PBE+D3 run on tetragonal cerium dicarbide finished: site-resolved spin magnetic moment of Ce = 0.00 μB; vs lab value: ordered moment 1.74 μB (for Ce, 5 K, neutron powder diffraction)